First-principles data

We ran r2SCAN+rVV10 on Sr2SiS4 (space group P21/m) and found that its magnetization M is 0.0 μB/atom.

When Ca3 Mg1 Pb2 (space group No. 122) is calculated with DFT-r2SCAN, the magnetization M is 0.0 μB/atom.

We ran r2SCAN+rVV10 on TlAl5Cr2O12 (space group R-3) and found that its magnetization M is 0.0 μB/atom.

We ran r2SCAN+rVV10 on ZrNSe (space group P-3m1) and found that its magnetization M is 0.0 μB/atom.

When B2 Be3 W1 (space group No. 191) is calculated with DFT-r2SCAN, the magnetization M is 0.0 μB/atom.

When CaSn2N2 (space group P-3m1) is calculated with DFT-HSE06, the magnetization M is 0.0 μB/atom.

We ran DFT-r2SCAN on K7 P1 Sr2 (space group No. 164) and found that its magnetization M is 0.0 μB/atom.

When Ca1 I6 K2 Sn1 (space group No. 11) is calculated with DFT-r2SCAN, the magnetization M is 0.0 μB/atom.

We ran DFT-r2SCAN on InGa3 (space group R-3m) and found that its magnetization M is 0.0 μB/atom.

When Cr3TiTe6 (space group P-31c) is calculated with DFT-r2SCAN, the magnetization M is 1.0 μB/atom.

When O6 Th2 Zr1 (space group No. 71) is calculated with DFT-r2SCAN, the magnetization M is 0.0 μB/atom.

We ran DFT-r2SCAN on full-Heusler Co2TiGe and found that its magnetization M is 0.5 μB/atom. As measured, Co2TiGe (Fm-3m) has a saturation moment per atom of 0.485 μB (L2_1 Heusler, 5 K, SQUID magnetometry).

We ran DFT-r2SCAN on V3Sn (space group Pm-3n) and found that its magnetization M is 0.0 μB/atom.

We ran r2SCAN+rVV10 on Ag1 La1 Mg1 P2 (space group No. 156) and found that its magnetization M is 0.0 μB/atom.

We ran DFT-r2SCAN on Be3 Mn4 (space group No. 191) and found that its magnetization M is 0.0 μB/atom.

When TbZnSn (space group P63mc) is calculated with DFT-r2SCAN (remark: 4f moments left out), the magnetization M is 0.0 μB/atom.

We ran DFT-r2SCAN on Ba2 Bi1 Ca1 O6 (space group No. 225) and found that its magnetization M is 0.1 μB/atom.

We ran r2SCAN+U+rVV10 on Cs2FeAuCl6 (space group I4/mmm) and found that its magnetization M is 0.0 μB/atom.

When sulvanite Cu3NbTe4 (space group P-43m) is calculated with DFT-r2SCAN, the magnetization M is 0.0 μB/atom.

We ran DFT-r2SCAN on As1 Ga1 Th2 (space group No. 166) and found that its magnetization M is 0.0 μB/atom.

When Co1 La1 O3 (space group No. 62) is calculated with DFT-r2SCAN, the magnetization M is 0.4 μB/atom. Experimentally, Co1 La1 O3 (perovskite, pseudocubic) has a saturation moment per atom of 0.7 μB (10 K, per Co, at 25 kOe in plane; epitaxial film, tensile-strained on SrTiO3/Si(100), SQUID magnetometry).

We ran r2SCAN+U on Li3CrO3F (space group P2/m) and found that its magnetization M is 0.0 μB/atom.

We ran DFT-r2SCAN on Al7 Cu5 H1 Zr1 (space group No. 8) and found that its magnetization M is 0.0 μB/atom.

When CaTcSiO5 (space group C2/c) is calculated with DFT-r2SCAN, the magnetization M is 0.0 μB/atom.

We ran r2SCAN+rVV10 on Ge1 Hg1 Se4 Zn1 (space group No. 112) and found that its magnetization M is 0.0 μB/atom.

We ran DFT-r2SCAN on As1 Cu1 Ti1 (space group No. 62) and found that its magnetization M is 0.0 μB/atom.

We ran DFT-r2SCAN on Ag4 Al1 O2 Pt1 (space group No. 164) and found that its magnetization M is 0.0 μB/atom.

When Cu3 F12 K3 Mn1 (space group No. 15) is calculated with DFT-r2SCAN, the magnetization M is 0.0 μB/atom.

When Be2 Cu5 In1 (space group No. 123) is calculated with DFT-r2SCAN, the magnetization M is 0.0 μB/atom.

When Bi2MnCrO6 (space group P1) is calculated with r2SCAN+U, the magnetization M is 0.7 μB/atom.

We ran r2SCAN+D4 on SeOCl2 (space group Pnma) and found that its magnetization M is 0.0 μB/atom.

We ran DFT-PBEsol on Pt1 Si3 Y1 (space group No. 107) and found that its magnetization M is 0.0 μB/atom.